{"formula": "rhombohedral nickel trifluoride", "sg": "R-3c", "xc": "r²SCAN", "formation energy [eV per atom]": -1.9}
{"formula": "orthorhombic SrLa₂Te₄", "sg": "Cmcm", "xc": "r2SCAN+rVV10", "formation energy [eV per atom]": -1.9}
{"formula": "orthorhombic AgAuZn₅", "sg": "Imma", "xc": "r²SCAN", "formation energy [eV per atom]": -0.1}
{"formula": "K3ScGe2O7", "sg": "P63/mmc", "xc": "r²SCAN", "formation energy [eV per atom]": -2.3}
{"formula": "monoclinic ZnCoB₂O₅", "sg": "C2/c", "xc": "r2SCAN+U", "formation energy [eV per atom]": -2.1}
{"formula": "orthorhombic CsTl₂NbTe₂Se₂", "sg": "Fmm2", "xc": "HSE06", "formation energy [eV per atom]": -0.8}
{"formula": "hexagonal BaLa₄Si₃O₁₃", "sg": "P6₃", "xc": "r²SCAN", "formation energy [eV per atom]": -3.5}
{"formula": "trigonal ZrSn₄S₄Se₆", "sg": "P3m1", "xc": "rSCAN", "remark": "doubtful: it includes the strain energy of another functional's geometry", "formation energy [eV per atom]": -0.7}
{"formula": "La5CeP6", "sg": "C2/m", "xc": "r2SCAN+rVV10", "formation energy [eV per atom]": -1.8}
{"formula": "monoclinic Co₅Ni₃Al₁₈", "sg": "Cm", "xc": "r²SCAN", "formation energy [eV per atom]": -0.5}
{"formula": "monoclinic La₆GeSe₅", "sg": "C2/m", "xc": "r2SCAN+rVV10", "formation energy [eV per atom]": -2.1}
{"formula": "monoclinic MgBe₇Te₈", "sg": "C2", "xc": "r2SCAN+rVV10", "formation energy [eV per atom]": -0.5}
{"formula": "rhombohedral Sc₆NbO₁₂", "sg": "R-3", "xc": "r²SCAN", "formation energy [eV per atom]": -3.5}
{"formula": "monoclinic TlZnInCl₄", "sg": "P2₁/m", "xc": "r2SCAN+rVV10", "formation energy [eV per atom]": -1.3}
{"formula": "orthorhombic YRhAuIn", "sg": "Pmmm", "xc": "r²SCAN", "formation energy [eV per atom]": -0.6}
{"formula": "tetragonal Ba₂ZnIn₃Sn₄", "sg": "P-4m2", "xc": "r²SCAN", "formation energy [eV per atom]": -0.4}
{"formula": "orthorhombic Ti₂ZnB₂", "sg": "Cmmm", "xc": "r²SCAN", "formation energy [eV per atom]": -0.8}
{"formula": "orthorhombic FrPbF₅", "sg": "Imma", "xc": "r²SCAN", "formation energy [eV per atom]": -2.4}
{"formula": "In2Al2As3Bi", "sg": "R3m", "xc": "MS1", "formation energy [eV per atom]": -0.3}
{"formula": "monoclinic Na₂ZnSnSe₂S₂", "sg": "C2", "xc": "r²SCAN", "formation energy [eV per atom]": -0.9}
{"formula": "Na3LiTi2F12", "sg": "P-421c", "xc": "r²SCAN", "formation energy [eV per atom]": -3.5}
{"formula": "orthorhombic RuGa₂", "sg": "Fddd", "xc": "vdW-DF2", "formation energy [eV per atom]": -0.1, "expt.": "formation enthalpy -123 kJ/mol (powder, high-temperature direct synthesis calorimetry)"}
{"formula": "rhombohedral InZr₄Te₈", "sg": "R-3m", "xc": "r2SCAN+rVV10", "formation energy [eV per atom]": -1.0}
{"formula": "orthorhombic TiPd₃Al", "sg": "Cmcm", "xc": "r²SCAN", "formation energy [eV per atom]": -0.8}